Calculations on PtAc4LiO8 (space group Cmmm) with DFT (r2SCAN) yield an electron effective mass along the a axis of 3.8 mₑ and an electron effective mass along c of 3.8 mₑ. Calculations on FeLaSi (space group P4/nmm) (-3% biaxial strain in the (100) plane) with hybrid DFT (HSE06) yield a density of electronic states g(E) within roughly 0.2 eV on either side of the Fermi level of 0.739 states/eV per atom, an E(ε) − E(0) of 13.67 meV atom⁻¹ and a ⟨σ∥⟩ (tension positive) of -3.692 GPa. Calculations on V2NiS4 (space group C2/m) with DFT (r2SCAN) yield a magnetic polarization J of 0.21 T and a spin polarization P at the Fermi energy of 100 %. With DFT (r2SCAN), we obtain for AlBC (space group P-6m2) a K0 of 184 GPa. Calculations on ZrMo2O8 (space group C2/c) (+2% uniaxial strain along [100]) with DFT (PBEsol) yield an atomic volume of 12.9 Å3/atom. As measured, unstrained ZrMo2O8 (C2/c) has a volume of 13.00 Å³/atom (diffraction). With r2SCAN+rVV10 and r2SCAN, we obtain for BaSiP2 (space group I-42d) a dimensionless Fröhlich coupling strength for electrons of 0.634, an e⁻ polaron binding energy of 20 meV, an electron effective mass including polaronic renormalisation of 0.49 mₑ, a hole Fröhlich parameter αh of 0.704, a binding energy of the hole polaron of 22 meV and an effective mass of the hole polaron of 0.64 mₑ. With DFT (r2SCAN), we obtain for PtK2FrO2 (space group Pnnm) a formation energy per atom of -1.08 eV atom⁻¹. Calculations on ThSc2Na2Te6 (space group C2/m) with r2SCAN+rVV10 yield a calculated energy band gap of 1.20 eV. With r2SCAN+U, we obtain for Co2FeV3P6O24 (space group P1) a hole effective mass at 6° from the c axis of 5.4 mₑ and an effective mass of holes at 12° to the ac-plane normal of 29 mₑ. Calculations on Cu2SiS3 (space group Cmc2_1) with hybrid DFT (HSE06) yield an atomic volume of 17.9 Å3/atom. Calculations on NbHf2Ge2 (space group P4/mbm) with DFT (r2SCAN) yield an absolute value of eQV_zz/h at the niobium nucleus of 6.71 MHz, a highest Nb NQR frequency of 1.12 MHz, an EFG tensor eigenvalue Vzz for Ge of 7.22 ×10²¹ V/m², a ηQ(Ge) of 0.36, an absolute value of eQV_zz/h at the germanium nucleus of 34.2 MHz and a highest Ge NQR frequency of 5.64 MHz. Calculations on AuSr3 (space group P4/mmm) with DFT (r2SCAN) yield an atomic volume of 40.4 Å3/atom.